{"formula": "FeHfGe", "sg": "P-62m, hexagonal", "xc": "r²SCAN", "volume [Å³/atom]": 15.5}
{"formula": "Ca3P6O6N8", "sg": "P-3", "xc": "r²SCAN", "volume [Å³/atom]": 11.5}
{"formula": "alpha-EuB3O6", "expt.": "volume 9.87 Å³/atom (293 K, diffraction)", "xc": "r²SCAN", "volume [Å³/atom]": 10.0}
{"formula": "orthorhombic barium orthosilicate", "sg": "Pnma, orthorhombic", "expt.": "volume 15.84 Å³/atom (diffraction)", "xc": "GGA-PBEsol", "volume [Å³/atom]": 15.6}
{"formula": "Ag2YLa2", "sg": "P2_1/m, monoclinic", "xc": "r²SCAN", "volume [Å³/atom]": 28.3}
{"formula": "Y3SbAs2", "sg": "P-3m1, trigonal", "xc": "r²SCAN", "volume [Å³/atom]": 26.3}
{"formula": "BiTlBa", "sg": "F-43m, cubic", "xc": "r2SCAN+rVV10", "volume [Å³/atom]": 41.9}
{"formula": "MgLa2GeO6", "sg": "R-3, rhombohedral", "xc": "r²SCAN", "volume [Å³/atom]": 11.7}
{"formula": "Cu5Se3", "sg": "P21212", "xc": "r2SCAN+rVV10", "volume [Å³/atom]": 16.6}
{"formula": "CsZnP", "sg": "P63/mmc", "xc": "r²SCAN", "volume [Å³/atom]": 28.3}
{"formula": "Fe8ThY3", "sg": "R3m, rhombohedral", "xc": "r²SCAN", "volume [Å³/atom]": 16.7}
{"formula": "C13H15Cl4N3O2Sn", "sg": "P-1", "xc": "r2SCAN+rVV10", "volume [Å³/atom]": 11.4}
{"formula": "InCe2Na3S6", "sg": "C2/m, monoclinic", "xc": "r²SCAN", "volume [Å³/atom]": 23.7}
{"formula": "InRh3", "sg": "Pm-3m, cubic", "xc": "r²SCAN", "volume [Å³/atom]": 15.1}
{"formula": "Zn3Au4Mn2", "sg": "C2/m, monoclinic", "xc": "HSE", "volume [Å³/atom]": 16.4}
{"formula": "MnNb8", "sg": "I4/mmm, tetragonal", "xc": "SevenNet-0 (machine-learned potential)", "volume [Å³/atom]": 17.6}
{"formula": "TiBeLiF7", "sg": "P2_13, cubic", "xc": "r2SCAN+U", "volume [Å³/atom]": 14.4}
{"formula": "L12 AgPt3", "sg": "Pm-3m, cubic", "case": "+2% uniaxial strain along [110]", "expt.": "unstrained AgPt3 (Pm-3m): volume 14.83 Å³/atom (diffraction)", "xc": "optB86b-vdW", "volume [Å³/atom]": 15.7}
{"formula": "Pb2Sr2NaB3N6", "sg": "Fmmm, orthorhombic", "xc": "revTPSS", "volume [Å³/atom]": 15.4}
{"formula": "Mg4HfSiO8", "sg": "P3m1", "xc": "GGA-PBEsol", "volume [Å³/atom]": 11.4}
{"formula": "FeTaTe2", "sg": "P3m1, trigonal", "xc": "r2SCAN+rVV10", "volume [Å³/atom]": 24.4}
{"formula": "VHfWO6", "sg": "P312, trigonal", "xc": "GGA-PBEsol", "remark": "not the ground state", "volume [Å³/atom]": 10.9}
{"formula": "tantalum disulfide", "sg": "R-3m, rhombohedral", "expt.": "TaS2 (Fmm2): volume 35.06 Å³/atom (diffraction)", "xc": "HSE06+D3(BJ)", "volume [Å³/atom]": 18.4}
{"formula": "Mg2Zn2STe3", "sg": "Pmm2", "case": "+3% uniaxial strain along [100]", "xc": "r²SCAN", "volume [Å³/atom]": 28.7}